| Element | Ionization energy (eV) |
|---|---|
| holmium | 6.02 |
| erbium | 6.11 |
| thulium | 6.18 |
| ytterbium | 6.25 |
| lutetium | 5.43 |
| hafnium | 6.83 |